First-principles data

With PBEsol, we obtain for Cs4H3F (Pm-3m) a static dielectric constant of 11.
With PBEsol, we obtain for Al3PAs2 (Cmc21) (under uniaxial strain of +3% in the [010] direction) a static dielectric constant of 11.
With PBE, we obtain for the indium gallium aluminum nitride InGa2Al3N6 (P3m1) ((10-10) plane strained biaxially by -1.6%) a static dielectric constant of 10.
With r²SCAN, we obtain for Ba3B6O11F2 (P21) a static dielectric constant of 9.
With PBEsol, we obtain for trimagnesium diphosphide (P-3m1) ((0001) plane strained biaxially by +1%) a static dielectric constant of 22.
Calculations on B1 rubidium bromide ((001) plane strained biaxially by +1%) with PBEsol yield a static dielectric constant of 6. Measurements on unstrained RbBr (NaCl type, Fm-3m) find a static permittivity of 4.7.
Calculations on SrTiGeO5 (P21/c) with r²SCAN yield a static dielectric constant of 26.
With PBE, we obtain for the calcium magnesium fluoride Ca3MgF8 (Pm-3m) a static dielectric constant of 12.
With PBE, we obtain for ordered Ga0.5Al0.5N (Cm) a static dielectric constant of 10.
Calculations on orthorhombic calcium zirconium trioxide with r²SCAN yield a static dielectric constant of 38. When it is measured, the static permittivity is 30 (orthorhombic perovskite).
Calculations on ordered Ga2Ge0.5Si0.5S (I-4) with r²SCAN yield a static dielectric constant of 15.
With PBEsol, we obtain for Mg4As2Se (P-6m2) (remark: doubtful) a static dielectric constant of 22.
Calculations on ordered Ge0.75Si0.25O2 (R-3) ((0001) plane strained biaxially by +2.4%) with PBEsol (remark: doubtful) yield a static dielectric constant of 21.
Calculations on the magnesium zirconium nitride MgZrN2 (R-3m) with r²SCAN yield a static dielectric constant of 49.
With PBEsol, we obtain for HfSiS4 (I41/amd) a static dielectric constant of 15.
Calculations on LiBSnO4 (I-4) with PBEsol yield a static dielectric constant of 8.
With r²SCAN+rVV10, we obtain for ordered Ge0.8Si0.2 (I41/a) a static dielectric constant of 15.
With r²SCAN, we obtain for KMg4(BO3)3 (P2/c) a static dielectric constant of 5.
Calculations on the potassium cadmium phosphide K4CdP2 (R-3m) with PBE (remark: doubtful) yield a static dielectric constant of 9.
With r²SCAN, we obtain for the cesium copper oxide CsCu3O2 (P-3m1) a static dielectric constant of 8.
With r²SCAN+D4, we obtain for the bismuth cadmium oxide Bi2CdO4 (C2/m) a static dielectric constant of 28.
Calculations on calcium lanthanum sulphide (I-42d) with r²SCAN yield a static dielectric constant of 21.
With r²SCAN, we obtain for the potassium thallium chloride KTlCl2 (Fm-3m) a static dielectric constant of 20.
Calculations on LiAgCl2 (P3m1) with PBE yield a static dielectric constant of 6.
With PBE+D3(BJ), we obtain for the tin zinc oxide Sn3ZnO4 (I4mm) a static dielectric constant of 16.
With r²SCAN, we obtain for TiO2-II (Pbcn) a static dielectric constant of 65. As measured, TiO2 (phase not stated) has a static permittivity of 90 (ceramic, at 1 MHz).
Calculations on the strontium scandium tantalum oxide Sr2ScTaO6 (C2/m) with r²SCAN yield a static dielectric constant of 34.
Calculations on the cesium lithium gallium fluoride Cs2LiGaF6 (P-3m1) with r²SCAN yield a static dielectric constant of 8.
With r²SCAN, we obtain for the lutetium aluminum fluoride LuAlF6 (P21/m) a static dielectric constant of 9.
With HSE06, we obtain for akimotoite (magnesium metasilicate) a static dielectric constant of 9. As measured, MgSiO3 (phase not stated) has a static permittivity of 6 (ceramic, at 1 MHz).
Calculations on the potassium lithium antimonide KLi2Sb (Fm-3m) with PBEsol yield a static dielectric constant of 17.
Calculations on the calcium copper fluoride CaCuF4 (I4/mcm) with PBEsol+U yield a static dielectric constant of 8.